First-principles data

- Al2Sc2B3N7 (space group #44): TASK hole effective mass m_h* harmonically averaged over directions 1.449 m_0
- Co3Ni3S8 (space group #166): r²SCAN ε′(633 nm) 4.4, ε_2 at 633 nm 20
- SnS2 on WSSe: r2SCAN+rVV10 binding energy per unit area 15.0 meV/Å^2, interlayer distance d 3.55 Å, interfacial dipole step ΔV 0.0505 eV
- SnGa4S7 (space group #7): r²SCAN effective mass of electrons along the crystallographic a axis 0.25 m_0, b-axis electron effective mass 0.36 m_0, out-of-plane (⊥ ab) electron effective mass m* 2.5 m_0
- LaIr2O6 (space group P-31m): r2SCAN shifted to the HSE06 gap long-wavelength limit of the optical refractive index n_∞ 3.80, optical dielectric constant 14.4, optical anisotropy Δn in the long-wavelength limit 1.407, refractive-index anisotropy at 589 nm 1.271, photon energy at which the direct absorption coefficient reaches 1 μm⁻¹ 0.87 eV
- KRbCs4Sb2 (space group #189): GGA-PBEsol formation enthalpy -0.41 eV/atom
- Pb2(HF2)(PF6)F2 (space group P-1): r²SCAN r2SCAN E_g w/o SOC 6.11 eV
- IrTaHf (space group #59): r²SCAN principal component of the electric field gradient at the tantalum site 13.1 ×10²¹ V/m²
- YHo2Li3Te6 (space group #12): HSE (remark: 4f levels left out) theoretical minimum direct energy gap 2.24 eV, theoretical band gap with SOC 1.28 eV, theoretical spin-orbit-corrected direct band-gap energy 2.12 eV
- GaCdAgTe3 (space group #122), (110) slab, against: TiO2: r2SCAN+rVV10 surface semilocal IP 5.19 eV, surface electron affinity at the semilocal level 4.32 eV
- SnCaBa2Te4 (space group #10): r2SCAN with spin–orbit coupling electrical conductivity per relaxation time σ/τ of the undoped material in its most conductive direction at 900 K 0.00043 ×10¹⁸ per Ω m s, undoped σ/τ along the second-best conducting axis at 900 K 0.00040 ×10¹⁸ per Ω m s, relaxation-time-normalized conductivity at 900 K (undoped, third-highest principal value) 0.00035 ×10¹⁸ per Ω m s
- BeTlNaF4 (space group #11): r2SCAN+rVV10 n(Tl 6s) per atom summed over filled states 1.8, thallium 6s band centre (filled states only, valence band top at zero) -1.50 eV, n(Tl 6p) per atom summed over filled states 0.4, thallium 6p band centre (filled states only, valence band top at zero) -2.99 eV, n(F 2p) per atom summed over filled states 5.7, fluorine 2p band centre (filled states only, valence band top at zero) -2.63 eV
- NiMg2La (space group #63): r²SCAN temperature coefficient of resistance (TCR) at 300 K 0.35 % per K, 77 K resistivity 11 micro-ohm cm, 300 K resistivity of a 8 nm line along the most conductive of the three axes 48 micro-ohm cm, current-weighted carrier mean free path ℓ (300 K) 4.0 nm, Drude lifetime τ_D at T = 300 K 8.7 fs, electronic heat conductivity λ_e at 300 K by the Wiedemann–Franz–Lorenz law 13 W/mK
- Cr2Na2O7 (space group #2), (011) slab, O-terminated, with O and 2 O beneath, from the bulk band edges: r²SCAN conduction band minimum below the vacuum level 5.14 eV
- WTi2Sc (space group #225): r²SCAN bulk modulus 126 GPa
- Ti10Ge6C (space group #162): r²SCAN volume per atom 15.1 Å^3/atom
- WBaO4 (space group #14), carbon-on-oxygen substitution, 4e site (0.22, 0.73, 0.55): DD-RSH-CAM (3+/4+) thermodynamic transition level above the valence band edge 3.69 eV, (3+/4+) thermodynamic transition level below the conduction band edge 2.85 eV, (0/+) thermodynamic transition level above the valence band edge 4.25 eV, (0/+) thermodynamic transition level below the conduction band edge 2.29 eV, (2−/0) thermodynamic transition level above the valence band edge 4.54 eV, (2−/0) thermodynamic transition level below the conduction band edge 2.00 eV
- CrTlBrCl2 (space group #123): HSE theoretical energy gap 0.00 eV
- Zn8AuNi2 (space group #12): r²SCAN avg. Bader vol. (Ni) 12.8 Å³, avg. Bader vol. (Au) 20.8 Å³, avg. Bader vol. (Zn) 12.6 Å³
- Sr6N3BrF2 (space group #164): r²SCAN energy spacing of the two uppermost valence bands 0.00 eV
- Al2Ga3Sc3 (space group #63): r²SCAN shear modulus μ 52.4 GPa, tensile modulus 131 GPa, ν 0.25, density ρ 4.46 g cm⁻³, modulus of hydrostatic compression 89.0 GPa, elastic anisotropy index Aᵁ 0.27
- GaInLi2O4 (space group #10): r²SCAN first-neighbor distance r(Ga–O) 2.01 Å, first-neighbor distance r(Li–O) 2.14 Å, first-neighbor distance r(In–O) 2.15 Å
- Sc2La2Ge2O (space group #139): r²SCAN λ at the reflectance dip 400 nm, reflectance at the dip minimum 38 %
- MnLaP2 (space group #166), constrained to the LaTiP2 lattice: optB88-vdW DOS near E_F (about ±0.2 eV) 0.795 states/eV per atom, average Fermi velocity 3.240 10⁵ m/s, spin polarization near the Fermi level 8.29 %, largest local magnetic moment (spin contribution) 2.919 μB
- MgBi2Se4 (space group #166), aluminum-on-magnesium substitution, at the defect's most favorable μ limit: r2SCAN+rVV10 with HSE06 band edges energy of formation for net charge +1 with the electron chemical potential at the VBM -0.13 eV, energy of formation for net charge 0 with the electron chemical potential at the VBM 1.07 eV
- PrHg(110) (Pm-3m) on a MnF2(100) (P42/mnm) substrate: r2SCAN+rVV10 shortest interatomic distance across the interface 2.37 Å, interface dipole barrier -0.84 eV
- WBiSbO6 (space group #5), electrons in the conduction band: r2SCAN with spin–orbit coupling S at carrier concentration 1e+18 cm⁻³ and T = 600 K -604 μV/K, S at carrier concentration 1e+19 cm⁻³ and T = 600 K -406 μV/K, S at carrier concentration 1e+20 cm⁻³ and T = 600 K -211 μV/K, S at carrier concentration 1e+21 cm⁻³ and T = 600 K -66 μV/K
- Sc2AsBi (space group #194), P = 1.5 GPa: SevenNet-0 (machine-learned potential) frequency of the lowest Γ-point optical mode (negative values denote imaginary frequencies) 49.20 cm^-1
- K2TlGaSe6 (space group Cm): LDA formation enthalpy -0.49 eV/atom
- K2Am3O6 (space group C2/m): r²SCAN theoretical energy gap 0.00 eV
- antifluorite Li2O, biaxial ε_∥ = +1.6%, (110) plane: AM05 volume per atom 8.4 Å^3/atom [measured: unstrained Li2O (Fm-3m): volume 8.19 Å³/atom (diffraction)]
- BiGeTe3 (space group #12): r2SCAN+rVV10 1D u_rms(Bi) at 0 K 0.039 Å, 1D u_rms(Ge) at 0 K 0.054 Å, 1D u_rms(Te) at 0 K 0.043 Å